At the r2SCAN level, CdCsP₃O₉ (space group No. 62) (temp. 300 K) shows a phonon thermal conductivity along the a axis of 0.63 W/m-K. At the r2SCAN+rVV10 level, C₁₀H₁₇NO (space group No. 2) shows an electric field gradient (EFG) Vzz at oxygen nuclei of 20.3 ×10²¹ V/m², an asymmetry parameter of the electric field gradient at O of 0.69, a size of the O NMR quadrupolar coupling CQ of 12.6 MHz, a maximum oxygen nuclear quadrupole resonance (NQR) frequency of 3.49 MHz, an electric field gradient (EFG) Vzz at nitrogen nuclei of -10.1 ×10²¹ V/m² and an asymmetry parameter of the electric field gradient at N of 0.87. At the G₀W₀@r2SCAN level, ScBiO₄ (space group No. 13) shows a calculated G0W0 band gap of 2.75 eV. According to r2SCAN, GaCuSr₂O₃S (space group No. 129) has a specific isochoric heat capacity cv at T = 298 K of 0.444 kJ/(kg K). According to r2SCAN, In₂Ti₆N (space group No. 164) has a net magnetic moment μ of 0.0 μB/atom. At the r2SCAN with spin–orbit coupling level, n-type carriers in ZnSrSi (space group No. 194) (remark: The undoped crystal's own electrons and holes change the coefficient by 10 μV/K or more up to 10²¹ per cm³ at 300 K, up to 10²¹ at 600 K and up to 10²¹ at 900 K, and the second set's often at heavier doping and lower temperature too. Those values hang on the overlap, and on giving electrons and holes the same relaxation time. r2SCAN can close a real gap. HSE06 gives these bands no gap) shows a (S²σ/τ)_max at T = 600 K of 5.0 ×10¹⁰ W/(m K² s) and a (S²σ/τ)_max at T = 900 K of 8.5 ×10¹⁰ W/(m K² s). At the r2SCAN level, K₄UO₁₀P₂ (space group No. 137) shows a hole Fröhlich coupling constant of 15.3 and a ⟨ħω_LO⟩ of 45 meV. According to r2SCAN, Ta₂Sr₄O₉ (space group No. 165) has a shortest Ta–O bond length of 1.92 Å and a shortest Sr–O bond length of 2.39 Å. According to r2SCAN, BaSr4Ca5 (space group P4/mmm) has a shortest Sr–Ca bond length of 4.00 Å and a shortest Ba–Ca bond length of 4.13 Å. According to r2SCAN, brookite TiO2 (space group Pbca) has a conduction-band Fröhlich electron–phonon coupling constant of 2.37, an Eb (electron polaron) of 230 meV, an e⁻ polaron eff. mass of 3.0 mₑ, a hole Fröhlich coupling constant of 2.16, a h⁺ polaron binding energy of 209 meV and an effective mass of the hole polaron of 2.4 mₑ. At the PBEsol level, Al₅Co₂Cu₆Se₁₂ (space group No. 115) shows a ρ of 5.21 g cm⁻³, an E_hull (compound itself excluded from the hull) of 58 meV per atom and a density of states at the Fermi energy of 0.17 per eV per atom. According to HSE06+BSE, disodium selenate (space group No. 121) has a binding energy Eb of the lowest-energy direct exciton of 3.073 eV, a first bright exciton energy EX of 4.463 eV and a refractive index at λ = 589 nm from the Bethe–Salpeter equation of 1.576. When Na2SeO4 (Fddd) is measured, the refractive index is 1.534 (powder, at 589 nm, greatest principal value, grain immersion). According to r2SCAN+SOC, Ga₄Ta₂Sc (space group No. 139) has an average volume per atom of 17 Å^3/atom. According to r2SCAN, AlCa₂Ge₂ (space group No. 12) has a density of states at the Fermi energy of 0.15 per eV per atom. According to r2SCAN, La₃CS₂ (space group No. 70) has a PDOS(EF) of lanthanum 5d orbitals per eV per atom of La of 0.44, a PDOS(EF) of lanthanum 4f orbitals per eV per atom of La of 0.062, a PDOS(EF) of carbon 2p orbitals per eV per atom of C of 0.094 and a PDOS(EF) of sulfur 3p orbitals per eV per atom of S of 0.041. According to r2SCAN with spin–orbit coupling, anti-K2NiF4-type Ca₄P₂O has an intrinsic σ/τ along the a axis at 900 K of 0.00034 ×10¹⁸ per Ω m s and an intrinsic σ/τ along c at 900 K of 0.00014 ×10¹⁸ per Ω m s.